DFT results

GaInCdTe4 (I-4) / PET-OMat-S (machine-learned potential) / mean atomic volume: 35.3 Å³ per atom
Fe2Al3Si (Fd-3m) / HISS / mean atomic volume: 12.3 Å³ per atom
SrMoON2 (Pmc21) / DFT-r2SCAN / mean atomic volume: 13.7 Å³ per atom
3R-AgScO2 / DFT (LDA) / mean atomic volume: 13.2 Å³ per atom
TiMn3Ag3S8 (R-3m) / DFT-r2SCAN / mean atomic volume: 18.4 Å³ per atom
Rh2PtGa (P4/mmm) / r2SCAN+SOC / mean atomic volume: 14.2 Å³ per atom
ZnCdRb2Cl6 (R-3) / r2SCAN+rVV10 / mean atomic volume: 25.5 Å³ per atom
Ga2Sc5Sb (I4/mcm) / DFT-r2SCAN / mean atomic volume: 21.5 Å³ per atom
Ni4MgSi2 (I4/mcm) / DFT-r2SCAN / mean atomic volume: 12.4 Å³ per atom
CsLiCeSe3 (P21/m) / r2SCAN+rVV10 / mean atomic volume: 31.7 Å³ per atom
SnTiBa2O6 (Fm-3m) / SCAN / mean atomic volume: 13.4 Å³ per atom
BiNd2N (P4/nmm) / r2SCAN+rVV10 / mean atomic volume: 25.9 Å³ per atom
La3SrBa2N3O3 (Cm) / vdW-DF2 / mean atomic volume: 20.8 Å³ per atom
Al4Au3MgCa2 (P-4m2) / DFT-r2SCAN / mean atomic volume: 20.5 Å³ per atom
perovskite barium stannate / DFT-PBEsol / mean atomic volume: 14.0 Å³ per atom; vs experiment: volume = 13.87 Å³/atom (diffraction)
Sn7WO16 (Immm) / r2SCANh / mean atomic volume: 11.9 Å³ per atom
C8H12Br2O (P-1) / r2SCAN+rVV10 / mean atomic volume: 9.4 Å³ per atom; vs experiment: volume = 10.12 Å³/atom (293 K, diffraction)
Hg2GeSe4 (I-4) / r2SCAN+rVV10 / mean atomic volume: 26.4 Å³ per atom; vs experiment: volume = 25.93 Å³/atom (diffraction)
niobium (Im-3m) / MS1 / mean atomic volume: 17.8 Å³ per atom; vs experiment: volume = 17.98 Å³/atom (diffraction)
FePt2Hg (P4/mmm) / PET-OMat-S (machine-learned potential) / mean atomic volume: 16.2 Å³ per atom
BiSc2Te (P6_3/mmc) / DFT-r2SCAN / mean atomic volume: 26.5 Å³ per atom
Lu2RuNi3 (R-3m), -1.2% biaxial strain in the (10-10) plane / DFT-r2SCAN / mean atomic volume: 14.8 Å³ per atom
AgMo2P3O12 (C2/c) / r2SCAN+rVV10 / mean atomic volume: 13.4 Å³ per atom
Zn8IrSc3 (R3m) / DFT-r2SCAN / mean atomic volume: 15.4 Å³ per atom